DFT (r2SCAN) run on BaIrNiZn [R3m] finished: electronic density of states near the Fermi level (within about 0.4 eV) = 0.605 states/eV per atom
DFT (r2SCAN) run on Ca2RuIrGe2 [Ibam] finished: small-sphere absorption in water over the 400–700 nm range = 17 μm²/μm³, small-sphere absorption in water over the 700–1350 nm range = 4.1 μm²/μm³
DFT (r2SCAN) run on HoCuPb [P63mc] finished: mean imaginary part of the interband dielectric function from 800 to 2500 nm = 13
HSE06 with spin–orbit coupling run on TiBa2Se2S2 [I4/mmm], conduction electrons finished: largest ratio of power factor to scattering time at 300 K = 6.8 ×10¹⁰ W/(m K² s), largest ratio of power factor to scattering time at 600 K = 13 ×10¹⁰ W/(m K² s), largest ratio of power factor to scattering time at 900 K = 17 ×10¹⁰ W/(m K² s)
DFT (r2SCAN) run on scandium ruthenium rhodium germanide (Sc3RuRh2Ge3) [Amm2], (011) slab, top layer Rh, then Ge finished: vacuum work function = 4.42 eV
DFT (r2SCAN) run on ScCu12 [I4/mmm] finished: electric field gradient Vzz at Sc = -0.14 ×10²¹ V/m², ηQ(Sc) = 0.00, absolute value of the nuclear quadrupole coupling constant of scandium = 0.768 MHz, Sc NQR frequency ν_NQR (highest line) = 0.165 MHz
DFT (r2SCAN) run on CaSrNF [R3m] finished: electron band mass = 0.44 m0
r²SCAN with HSE06 band edges run on B2CS [I-42d], F_{S}, growth conditions most conducive to defect formation finished: formation energy E_f of the defect with charge +1 for a Fermi level at the top of the valence band = 1.07 eV, formation energy E_f of the defect with charge 0 for a Fermi level at the top of the valence band = 2.83 eV
r²SCAN with spin–orbit coupling run on intermetallic LaYNi10 [Pmmm] finished: spin magnetization μ₀M = 0.26 T
DFT (r2SCAN) run on Nb2RuPt [P4/mmm] finished: B0 = 248 GPa
r²SCAN+rVV10 run on Al2HgMg4Te4Se4 [I-4m2] finished: modulus of rigidity (G) = 15 GPa, Young's modulus (Y) = 40 GPa
r²SCAN with HSE06 band edges run on SrGe/AlN(0001) stack (remark: this method failed its lab check) finished: electron Schottky barrier = 1.41 eV, hole Schottky barrier = 4.20 eV
r²SCAN+rVV10 run on thallium terbium bismuth selenide (Tl2TbBiSe4) [P2/m] finished: electron band mass = 0.24 m0
r²SCAN+rVV10 run on strontium aluminum oxide (Sr3Al2O6) [P21/c], (010) slab finished: surface ionisation potential from a semi-local functional = 4.39 eV, surface χ (semilocal DFT) = 0.85 eV
DFT (r2SCAN) run on Fe3Ni12Al [P4/mmm] finished: heat of formation = -0.20 eV/atom
DFT (r2SCAN) run on antiperovskite Sr3GeO [Pnma], at 2 gigapascals finished: mean atomic volume = 25.0 A^3/atom [experiment: Sr3GeO (Pnma) at ambient pressure: volume = 25.73 Å³/atom (diffraction)]
DFT (r2SCAN) run on iridium platinum germanide (IrPt3Ge4) [Pm], neutral V_{Pt} (site 2 of 3), 32-atom supercell finished: electronic density of states near the Fermi level (within about 0.4 eV) = 0.263 states/eV per atom
DFT (r2SCAN) run on Al4As3N [P-43m] finished: modulus of rigidity (G) = 56 GPa, Young's modulus (Y) = 140 GPa
hybrid DFT (HSE06) run on copper sulfide (Cu2S) [R-3m] finished: theoretical bandgap energy = 1.93 eV [experiment: Cu2S (phase not stated): band gap = 1.2 eV]
r²SCAN+SOC run on Y6CSe5 [C2/m], (010) slab, thickness t = 17.8 Å (remark: doubtful: it includes the strain energy of another functional's geometry) finished: specific surface energy = 0.87 J/m2
r²SCAN+rVV10 run on potassium neptunium telluride (KNpTe2) [R-3m] finished: magnetization M = 1.00 μ_B/atom
DFT (r2SCAN) run on AlGa3N3Sb [Pm] finished: mean atomic volume = 15.8 A^3/atom
DFT (r2SCAN) run on HfMoSb4 [Cm] finished: reflectance at 450 nm = 51 %, reflectance at 550 nm = 51 %, reflectance at 633 nm = 53 %, reflectance at 650 nm = 53 %
DFT (r2SCAN) run on samarium copper tungsten oxide (SmCuW2O8) [P-1] finished: clamped-ion dielectric permittivity ε(∞) = 5.02, ionic dielectric constant ε_ion = 9.22, RI = 2.24, Δn = 0.301, reflectivity below the band gap = 0.147, clamped-ion polarisability = 21.3 Å³ per formula unit
HSE06 with spin–orbit coupling run on YCuSnSeS2 [Cmcm], electrons finished: thermopower at 600 K for a doping level of 1e+18 cm⁻³ = -632 μV/K, thermopower at 600 K for a doping level of 1e+19 cm⁻³ = -434 μV/K, thermopower at 600 K for a doping level of 1e+20 cm⁻³ = -239 μV/K, thermopower at 600 K for a doping level of 1e+21 cm⁻³ = -72 μV/K
r²SCAN+rVV10 run on KGaTe3 [P1] finished: E_above_hull = 48 meV atom⁻¹, atomisation energy per atom = 2.92 eV/atom, ρ = 4.33 g/cm³, SOC-corrected formation energy = -0.618 eV/atom
r²SCAN+rVV10 run on La5Sb3 [P63/mcm] finished: density of electronic states at εF = 0.81 per eV per atom
DFT (r2SCAN) run on melilite-type Be2Dy2GeO7 finished: cv at 298 K = 0.386 kJ/(kg K)
DFT (r2SCAN) run on NiCu5Al2 [P4/mmm] finished: heat of formation = -0.23 eV/atom
r²SCAN+rVV10 run on barium oxide (Ba4O3) [P-43m] finished: Bader volume averaged over Ba sites = 36.9 Å^3, Bader volume averaged over O sites = 21.4 Å^3
DFT (r2SCAN) run on intermetallic La3Ni2In3 [C2/m], (100) slab, top layer LaIn, then In finished: vacuum work function = 2.84 eV
DFT (r2SCAN) run on BaBiPtO6 [P312] finished: average on-site force constant of Ba = 69 N/m, average on-site force constant of Bi = 331 N/m, average on-site force constant of Pt = 656 N/m, average on-site force constant of O = 172 N/m